DFT results

With r2SCAN with HSE06 band edges, we obtain for La on the Sr site in monoclinic Ge1 O4 Sr2 in #14 (site 4e at 0.02 0.0 0.3) a number of unpaired electrons in the +1 charge state of 0.00, a number of unpaired electrons in the 0 charge state of 1 and a number of unpaired electrons in the -1 charge state of 0.00.
Calculations on rhombohedral Al1 Ge1 Te1 in #166 with DFT-LDA yield a hole effective mass (harmonic mean over directions) of 0.185 mₑ.
With r2SCAN+rVV10, we obtain for CoNb8Si2Te8 in Pccm a V/N of 24.7 Å³/atom.
With rVV10, we obtain for ZrMoSe4 in Cm a ΔHf of -0.83 eV per atom.
Calculations on orthorhombic ordered K₂ZnGe₀.₅Si₀.₅ in #38 with r2SCAN meta-GGA yield a m*_DOS (electrons) of 1.1 mₑ, an effective density of states in the conduction band at room temperature of 2.8e+19 cm⁻³, a ΔE to next CB of 0.46 eV, a mh of 1.1 mₑ, a valence-band density-of-states effective mass of 1.2 mₑ and a NV (300 K) of 3.2e+19 cm⁻³.
With HSE06 hybrid DFT, we obtain for NaTaO2 in P63/mmc a theoretical smallest direct gap of 2.38 eV, a theoretical band gap including spin-orbit coupling of 2.29 eV and a theoretical lowest direct bandgap including spin-orbit interaction of 2.37 eV.
With r2SCAN meta-GGA, we obtain for tetragonal Cu1 Ni1 Si2 Zr1 in #119 (+2.4% uniaxial strain along [100]) a density of states within about 0.2 eV of the Fermi energy of 0.266 states/eV per atom, a strain energy Es of 5.052 meV/atom and a σ (uniaxial, tension positive) of 4.878 GPa.
Calculations on tetragonal B1 Cu1 S2 in #122 with r2SCAN meta-GGA yield a ΔHf of -0.46 eV per atom.
Calculations on LaMn2GeSi in I4mm with SevenNet-0 (machine-learned potential) yield a V/N of 17.7 Å³/atom.
With r2SCAN with spin–orbit coupling, we obtain for free carriers (electrons) in tetragonal LaOF in #129 a thermoelectric power at room temperature and a carrier density of 1e+18 cm⁻³ of -769 μV K⁻¹, a thermoelectric power at room temperature and a carrier density of 1e+19 cm⁻³ of -571 μV K⁻¹, a thermoelectric power at room temperature and a carrier density of 1e+20 cm⁻³ of -374 μV K⁻¹ and a thermoelectric power at room temperature and a carrier density of 1e+21 cm⁻³ of -184 μV K⁻¹.
Calculations on C5H5CoN7O2 in P21/c with r2SCAN+rVV10 yield an avg. Bader charge (Co) of 1.38 e, an avg. Bader charge (C) of 0.42 e, an avg. Bader charge (O) of -0.97 e, an avg. Bader charge (N) of -0.45 e and an avg. Bader charge (H) of 0.32 e.
With r2SCAN with hybrid band edges, we obtain for the interface between amorphous SrO and InAs (remark: a learned potential made the glass; this method failed its lab check) a conduction band offset (insulator relative to the semiconductor) of 2.475 eV and a valence band offset (semiconductor relative to the insulator) of 1.414 eV.
With r2SCAN meta-GGA, we obtain for Y2Ir3Cu in R-3m a density of states at the Fermi level of 0.70 per eV per atom.
With r2SCAN meta-GGA, we obtain for AlB2-type CaSi2 in P6/mmm (at 2.5 GPa) (remark: without LO-TO splitting) an ω_max(Γ) of 454 cm-1. Experimentally, CaSi2 (layered Zintl phase, R-3m) at ambient pressure has a highest zone-centre phonon of 415 cm⁻¹ (powder, Raman spectroscopy).
Calculations on InSiS3 in C2/m with r2SCAN+rVV10 shifted to the HSE06 gap yield a theoretical onset energy in excess of the band gap Eg of 0.43 eV, an absorption threshold for vertical transitions at α = 10 μm⁻¹ of 2.82 eV, a direct absorption coefficient at 589 nm of 0.00 per μm and an ideal solar cell efficiency η (thickness L = 0.5 μm, direct absorption) of 7.8 %.
With HSEsol, we obtain for orthorhombic Cs1 Hg1 Sc1 Se3 in #63 a theoretical energy gap of 2.23 eV.
Calculations on Ta3Al5 in Cmmm with r2SCAN meta-GGA yield a bulk modulus B of 152 GPa.
Calculations on the hexagonal Fe2 Ga2 S5(0001) surface in #194 (S-terminated, with Ga beneath) with r2SCAN+rVV10 yield an energy per unit area to cleave the crystal of 16.3 meV/Å^2 and an azimuthally averaged tensile surface stress of 0.1 N/m.
Calculations on hexagonal La1 Pd2 Pt3 in #191 with r2SCAN meta-GGA yield a spectral width of the indefinite-permittivity range of 0.00 eV and a ⟨ε2^inter⟩ (800–2500 nm) of 33.
With r2SCAN with spin–orbit coupling, we obtain for free carriers (electrons) in tetragonal Ir1 Li1 Sn4 in #140 (remark: The undoped crystal's own electrons and holes change the coefficient by 10 μV/K or more up to 10²¹ per cm³ at 300 K, up to 10²¹ at 600 K and up to 10²¹ at 900 K, and the second set's often at heavier doping and lower temperature too. Those values hang on the overlap, and on giving electrons and holes the same relaxation time. HSE06 gives these bands no gap) a thermoelectric power at 900 K and a carrier density of 1e+18 cm⁻³ of -14 μV K⁻¹, a thermoelectric power at 900 K and a carrier density of 1e+19 cm⁻³ of -14 μV K⁻¹, a thermoelectric power at 900 K and a carrier density of 1e+20 cm⁻³ of -17 μV K⁻¹ and a thermoelectric power at 900 K and a carrier density of 1e+21 cm⁻³ of -35 μV K⁻¹.
Calculations on a pair made of a F interstitial defect and Si on the Hf site in monoclinic HfO₂ with HSE06 hybrid DFT (remark: Si_Hf–F_i(+2) can rearrange into a lower defect; the host may rearrange around Si_Hf–F_i(0); Si_Hf–F_i can rearrange into a lower defect; the host may rearrange around Si_Hf–F_i(+2)) yield a transition level ε(0/+2) measured from the VBM of 0.32 eV and a transition level ε(0/+2) measured down from the CBM of 5.37 eV.
With HSE06 hybrid DFT, we obtain for C18H12N2O4 in P-1 a theoretical energy gap of 4.24 eV.
With r2SCAN+rVV10, we obtain for monoclinic Ca2 Cl8 Pu1 Rb1 in #10 an energy above hull (E_hull) of 80 meV/atom, a cohesive energy per atom of 4.19 eV per atom, a mass density of 3.18 g/cm3 and a SOC-corrected formation energy of -2.556 eV per atom.
With r2SCAN meta-GGA, we obtain for rhombohedral B3 Ba3 O9 Y1 in #148 an αe of 4.25, a binding energy of the electron polaron of 229 meV, an electron-polaron mass m_pol of 3.7 mₑ, a Fröhlich coupling constant α for holes of 10.4 and a mean longitudinal optical phonon energy of 51 meV.